Compound & Symmetry & Case & Functional & Remark & Result & lab value \\
\hline
Ta6O13(TeO3)2 & P63/m & - & r2SCAN+rVV10 shifted to the HSE06 gap & - & RI (long-wavelength limit) 2.18; electronic part of the relative permittivity (εel) 4.76; index of refraction at 589 nm 2.25; double refraction at long wavelengths 0.005; optical birefringence at 589 nm 0.003; Abbe's number 26 & - \\
Mn0.25V0.75O2 & Pnma & random substitutional alloy & r2SCAN+U & - & E_f -2.26 eV atom⁻¹ & - \\
Pd4BiAs3 & Imm2 & - & r²SCAN & - & CIELAB lightness L* 82; CIELAB a* (+ red, − green) 0.00; color parameter b* 3; C* (CIELAB color) 3 & - \\
VO2 & P-1 & - & r2SCAN+U & - & Curie point Tc 107 K; magnetic transition temperature from mean-field theory (MFT) 161 K; θCW 161 K; bandwidth of the spin-wave dispersion 149 meV; spin wave stiffness D 123 meV Å²; exchange stiffness A 1.5 pJ/m & VO2 (P42/mnm): Curie-Weiss temperature -629 K (fit above the metal-insulator transition) \\
Zn2AlAsO6 & C2/c & - & r²SCAN & - & volume 10.1 Å^3/atom & - \\
monazite-type PbCrO4 & - & - & r²SCAN & - & computed Eg (direct) 2.14 eV; computed electronic band gap Eg with SOC included 1.99 eV & band gap 2.3 eV \\
Hf3ZrAu2 & P4mm & - & r²SCAN & - & number of electrons in occupied 5d states per Hf atom 3.0; band center ε_5d − EF of occupied Hf states -1.96 eV; number of electrons in occupied 4d states per Zr atom 3.1; band center ε_4d − EF of occupied Zr states -1.66 eV; number of electrons in occupied 5d states per Au atom 9.5; band center ε_5d − EF of occupied Au states -5.36 eV & - \\
BeSe2 & Pnnm & - & optB86b-vdW & - & volume 17.8 Å^3/atom & - \\
Rb2PuI2Cl4 & C2/m & - & HSE06 & - & computed Eg (direct) 2.06 eV & - \\
WAl5 & R-3c & - & r²SCAN & - & optical reflectivity R at 450 nm 53 %; optical reflectivity R at 550 nm 52 %; optical reflectivity R at 633 nm 57 %; optical reflectivity R at 650 nm 57 % & - \\
NdMoO4Br & P-1 & Zr-on-Nd substitution, site 2i at 0.1 0.36 0.23, in the growth that favours it most & r2SCAN with HSE06 band edges & further charges may be stable & defect formation energy of the +1 charge state for EF at the valence band edge -0.09 eV; defect formation energy of the 0 charge state for EF at the valence band edge 1.84 eV & - \\
CoPtNi2 & I-4m2 & - & r²SCAN & - & lattice parameter a 3.635 Å; lattice constant c 7.241 Å; mass per unit volume 12.89 g/cc; mean nearest-neighbour (NN) spacing 2.565 Å & - \\
Cr2Mn5N2 & C2/m & - & r²SCAN & - & N quadrupolar coupling magnitude 0.798 MHz; highest zero-field quadrupole resonance frequency of the N nuclei 0.640 MHz & - \\
YOF(0001) covered by Bi2Te3(0001) & - & - & r2SCAN+rVV10 & - & ideal work of separation (W_sep) 0.231 J m-2; minimum interfacial distance 3.20 Å; interface dipole Δ -0.0390 eV & - \\
Sr2InTaO6 & I4/m & - & r²SCAN & - & volume 13.4 Å^3/atom & volume 13.68 Å³/atom (diffraction) \\
Si3Ge(110) [diamond structure (100)] covered by NbP(001) & - & - & r2SCAN+rVV10 & - & minimum interfacial distance 2.37 Å & - \\
Ti8FeCu3 & P4/mmm & - & r²SCAN & - & N(EF) 0.56 per eV per atom & - \\
Y3Rh9Zn3Si2 & P-62m & - & r²SCAN & - & nearest-neighbour bond length d(Rh–Si) 2.37 Å; nearest-neighbour bond length d(Rh–Zn) 2.61 Å; nearest-neighbour bond length d(Y–Rh) 2.77 Å & - \\
Cu3AsSe3S & Cm & at 300 K & r²SCAN & - & phonon thermal conductivity (κph) 3.9 W/(m K); lattice thermal conductivity κ_pure of isotopically pure material 3.9 W/(m K); polycrystalline lattice thermal conductivity (100 nm grain size) 2.0 W/(m K); phonon thermal diffusivity Dph 2.0 mm²/s; volumetric heat capacity at constant volume 1.91 MJ/(m³ K); heat-capacity-weighted anharmonic phonon linewidth as a percentage of frequency 3.2 & - \\
CoAsS & Pmn21 & electrons & HSE06 + spin-orbit coupling & - & S (300 K, doping 1e+18 cm⁻³) -478 μV K⁻¹; S (300 K, doping 1e+19 cm⁻³) -289 μV K⁻¹; S (300 K, doping 1e+20 cm⁻³) -146 μV K⁻¹; S (300 K, doping 1e+21 cm⁻³) -71 μV K⁻¹ & - \\
RbKMgH4 & I4mm & neutral Mg-site vacancy, 63-atom cell & PBEsol+D3(BJ) & - & net spin magnetization integrated over the cell 1.992 μ_B; highest spin moment of any atom 0.066 μ_B & - \\
C10H11NO8Zn & P21 & - & r2SCAN+rVV10 & - & C44 24.5 GPa; C55 25.3 GPa; C66 20.6 GPa; C15 12.3 GPa; C25 1.1 GPa; C35 24.7 GPa & - \\
hexagonal perovskite Ba5Ta4O15 & - & H interstitial, in the growth that favours it most & r2SCAN with HSE06 band edges & - & formation energy with the Fermi level at midgap -0.05 eV & - \\
CdZrZnSn & Pmmm & - & PET-MAD-S 1.6 (machine-learned potential) & - & softest optical mode frequency at q = 0 (negative if unstable) 92.31 cm⁻¹ & - \\
Mg8Mn3O11 & R-3m & - & r2SCAN+U & - & conduction-band density-of-states effective mass 0.42 m_e; electron effective density of states (Nc) at 300 K 6.9e+18 per cm³; energy distance to the next-lowest conduction band with the same spin orientation 0.16 eV; hole effective mass mh* 8.9 m_e; effective hole mass for density of states calculations 15 m_e; effective density of states in the valence band at 300 K 1.4e+21 per cm³ & - \\
CdAs & Pbca & - & r²SCAN & - & nearest-neighbour As–As distance 2.45 Å; nearest-neighbour bond length d(Cd–As) 2.65 Å & - \\
ErAl2 & P6/mmm & - & PBEsol+SOC & - & highest spin moment of any atom 2.353 μ_B; magnitude of the largest atomic orbital magnetic moment 3.297 μ_B & ErAl2 (C15, Fd-3m): ordered moment 8.3 μB (for Er, neutron diffraction) \\
LaOS(111)/LaOF(101), lattice match 3 & - & - & r2SCAN+rVV10 with HSE06 band edges & - & ΔEv (LaOS relative to LaOF) 2.23 eV; ΔEc (LaOS relative to LaOF) -1.65 eV & - \\
Ca2FeO3Cl & P4/nmm & -2% biaxial strain in the (001) plane & GGA-PBEsol & - & electronic DOS in a window of about ±0.4 eV centered on the Fermi energy 0.409 states/eV per atom; spin polarisation near the Fermi level -62.78 %; highest spin moment of any atom 3.030 μ_B; ΔE vs. the undeformed cell 5.601 meV per atom; average of the two in-plane principal stresses (tension taken as positive) -2.798 GPa & unstrained Ca2FeO3Cl (P4/nmm): ordered moment 3.89 μB (for Fe, 4 K, neutron powder diffraction) \\
Ag3(O2)F2 & C2/m & - & r²SCAN & - & ratio of bulk to shear moduli (K/G) 6.20; longitudinal speed of sound 3.39 km/s; shear wave velocity 1.23 km/s; Debye velocity 1.40 km/s; θD 175 K; minimum lattice thermal conductivity 0.57 W/(m K) & - \\
zircon-type LuPO4 & I41/amd & - & r²SCAN & - & averaged Lu self-IFC 259 N/m; averaged P self-IFC 1016 N/m; averaged O self-IFC 349 N/m & - \\
Tl2VCl5F & I4mm & - & r2SCAN+U+rVV10 & - & net magnetization 0.00 Bohr magnetons per atom & - \\